{"compound": "La3Pd4Ge4", "space_group": "Immm, #71", "method": "DFT (PBEsol)", "formation enthalpy [eV per atom]": -0.94}
{"compound": "rock-salt TiN", "space_group": "Fm-3m", "method": "PW91", "near-Fermi-level density of states (DOS, window half-width ≈ 0.2 eV) [states/eV per atom]": 0.428, "⟨vF⟩ [10⁵ m/s]": 6.977}
{"compound": "rock-salt HfC", "system": "+3% strain applied along the [001] axis", "method": "r2SCAN meta-GGA", "wavenumber of the lowest-lying optical phonon at the Brillouin zone centre (negative if imaginary) [1/cm]": 332.4, "ab-plane electron-phonon resistivity at 300 K [μΩ cm]": 14.49, "phonon-induced electrical resistivity in the c direction at 300 K [μΩ cm]": 17.93, "electron-phonon coupling constant λ": 0.214, "300 K electron mean free path [nm]": 21.23, "measured": "unstrained HfC (cubic (A1), Fm-3m): resistivity 37 μΩ cm; unstrained HfC (rock salt, Fm-3m): resistivity 45 μΩ cm"}
{"compound": "K2ZnF4", "space_group": "I4/mmm", "method": "DD-r²SCANH with spin-orbit coupling", "calculated Eg [eV]": 10.65}
{"compound": "KMo3S3", "space_group": "P63/m", "method": "derived from a Pourbaix diagram (r²SCAN, with tabulated energies of ions and oxides)", "highest energy above the Pourbaix hull per Mo atom at pH 0 for potentials from −0.2 to 0.2 V [eV]": 1.15}
{"compound": "SrGaSiH", "space_group": "P3m1, #156", "method": "DFT (PBEsol)", "bulk elastic modulus [GPa]": 56}
{"compound": "ZrTaSi4", "space_group": "Pmma, #51", "method": "DFT (PBE)", "remark": "doubtful: it includes the strain energy of another functional's geometry", "formation enthalpy [eV per atom]": -0.44}
{"compound": "AuTa5AsN3", "space_group": "P3m1, #156", "method": "r2SCAN meta-GGA", "atomic volume [Å³/atom]": 13.3}
{"compound": "(H3O)ReO4", "space_group": "P41", "method": "r²SCAN+rVV10", "magnetic moment [μB per atom]": 0.00}
{"compound": "IrRhZnGe", "space_group": "F-43m, #216", "method": "DFT (PBE)", "C44 [GPa]": 59.31, "VRH Poisson's ratio": 0.397, "polycrystalline longitudinal elastic wave velocity vl [km s⁻¹]": 4.497, "polycrystalline transverse sound velocity [km s⁻¹]": 1.857, "θD from elastic constants [K]": 259.2}
{"compound": "Al2BAs3", "space_group": "P3m1, #156", "method": "DFT (PBEsol)", "remark": "without LO-TO splitting", "highest optical phonon frequency at Γ [1/cm]": 627}
{"compound": "Li3TcO5", "space_group": "C2/m, #12", "system": "(001) facet", "method": "r²SCAN+rVV10", "surface ionization potential (semilocal DFT) [eV]": 7.55, "surface EA (semi-local DFT) [eV]": 5.74}
{"compound": "FeTiI4", "space_group": "P-3m1, #164", "method": "r²SCAN+U", "magnetic moment [μB per atom]": 0.00}
{"compound": "In2AlPSb2", "space_group": "I-4m2, #119", "method": "PET-OMat-S (machine-learned potential)", "atomic volume [Å³/atom]": 30.9}
{"compound": "CaAlSiH", "space_group": "P3m1, #156", "method": "DFT (PBE)", "formation enthalpy [eV per atom]": -0.40}
{"compound": "Sr3ZnCoO6", "space_group": "R-3c, #167", "method": "r2SCAN meta-GGA", "remark": "the magnetic order is undecided", "largest atom-resolved magnetic moment [μB]": 0.84, "magnetic polarization J [T]": 0.08}
{"compound": "IrCuAl2", "space_group": "P4/mmm, #123", "method": "PET-OMAD-S (machine-learned potential)", "bulk elastic modulus [GPa]": 169}
{"compound": "AgFeMnO4", "space_group": "Pnma, #62", "method": "PBE+U", "highest spin moment of any atom [μB]": 4.160}
{"compound": "CsVBr3", "space_group": "P63/mmc", "system": "on the lattice of CsCdBr3", "method": "DFT (PBEsol)", "average nearest-neighbor distance [Å]": 2.866, "mean V-site bond distance (CN = 6) [Å]": 2.627}
{"compound": "KAuS", "space_group": "Cmcm, #63", "method": "HSE06 hybrid DFT", "calculated Eg [eV]": 3.04}
{"compound": "MnRuP", "space_group": "Pnma, #62", "method": "r2SCAN meta-GGA", "atomic volume [Å³/atom]": 13.5}
{"compound": "fluorite-type NiSi2", "system": "+4.5% [001]/[110] shear strain", "method": "r2SCAN meta-GGA", "remark": "without LO-TO splitting", "highest optical phonon frequency at Γ [1/cm]": 351}
{"compound": "hcp Mg", "method": "DFT (PBE)", "near-Fermi-level density of states (DOS, window half-width ≈ 0.2 eV) [states/eV per atom]": 0.426}
{"compound": "Ce2Ni2In", "space_group": "P4/mbm", "method": "r2SCAN meta-GGA", "modulus of rigidity (G) [GPa]": 33.1, "tensile modulus [GPa]": 88}
{"compound": "cubic ZrC", "system": "P = 8 GPa", "method": "SCAN", "near-Fermi-level density of states (DOS, window half-width ≈ 0.2 eV) [states/eV per atom]": 0.132}
{"compound": "KHgBi", "space_group": "F-43m", "method": "DFT (PBEsol)", "resistivity ρ at 300 K [μΩ cm]": 56.5}
{"compound": "CrSI", "space_group": "P4_2/mmc, #131", "method": "HSE06 hybrid DFT", "calculated minimum direct band gap [eV]": 0.92}
{"compound": "TiO(SO4)", "space_group": "Cmc21", "method": "r²SCAN, of the electrons alone", "birefringence Δn": 0.155, "n": 1.909}
{"compound": "RbCuTe", "space_group": "Pnma, #62", "method": "r²SCAN+rVV10", "formation enthalpy [eV per atom]": -0.65}
{"compound": "cubic perovskite BaNbO3", "space_group": "Pm-3m", "method": "DFT (PBEsol)", "phonon-limited electrical resistivity at 300 K in the lowest-resistivity direction [μΩ cm]": 8.47, "resistivity anisotropy ρ_max/ρ_min": 1.00, "square-wire resistivity ρ (w = 8 nm, T = 300 K) [μΩ cm]": 18.6}
{"compound": "LiPt4In4", "space_group": "R-3m, #166", "method": "r2SCAN meta-GGA", "volumetric mass density [g/cc]": 12.66, "ΔE vs. competing phases [meV atom⁻¹]": 50, "cohesive energy per atom [eV per atom]": 4.37, "density of states at the Fermi energy [per eV per atom]": 0.40}
{"compound": "ordered Hf0.75Zr0.25N", "space_group": "P-6m2, #187", "method": "SevenNet-0 (machine-learned potential)", "arithmetic mean of the Voigt and Reuss shear moduli [GPa]": 107.6, "polycrystalline Young's modulus (Hill) [GPa]": 284.5, "C11 [GPa]": 392.9, "C12 [GPa]": 197.1, "C13 [GPa]": 182.0, "C33 [GPa]": 500.0}